Calculated properties

Compound & Symmetry & System & expt. & Functional & V/N [A^3/atom] \\
\hline
C11H10Br2N4 & C2/c & - & - & r2SCAN+rVV10 & 11.1 \\
TaIrBe2 & F-43m & - & - & HSE06 & 12.7 \\
strontium carbonate & R32, No. 155 & - & SrCO3 (Pnma): volume 12.95 Å³/atom (diffraction) & PBEsol & 14.3 \\
Ca3ZnO & Pm-3m, No. 221 & - & - & SevenNet-0 (machine-learned potential) & 22.7 \\
HfPdSi & Pnma, No. 62 & - & volume 16.05 Å³/atom (diffraction) & r2SCAN & 16.0 \\
TiV14Mo & Cmmm, No. 65 & - & - & r2SCAN & 13.8 \\
CsBi3Se5 & Pnma & - & volume 32.86 Å³/atom (293 K, diffraction) & HSEsol & 32.0 \\
Ti2Rh2Co2ZnAl & P-4m2, No. 115 & - & - & r2SCAN & 13.0 \\
TiTeS & P21/m, No. 11 & - & - & r2SCAN+rVV10 & 24.3 \\
CrSb2F & I4/mmm, No. 139 & - & - & r2SCAN & 18.3 \\
lithium zinc arsenide & P4/nmm, No. 129 & - & - & r2SCAN & 17.4 \\
Ba4Sr2Te5S & Cm & - & - & PET-OMat-S (machine-learned potential) & 40.4 \\
B2CS & I-42d, No. 122 & - & - & r2SCAN & 8.8 \\
Rb2ZnGe2O6 & C2221 & - & - & r2SCAN & 16.2 \\
Mg2Rh3In & Cmmm, No. 65 & - & - & HSE06 & 15.3 \\
Al3GaBP5 & Cm, No. 8 & uniaxially strained by -1% along [001] & - & PET-OMat-S+D3(BJ) (machine-learned potential) & 18.2 \\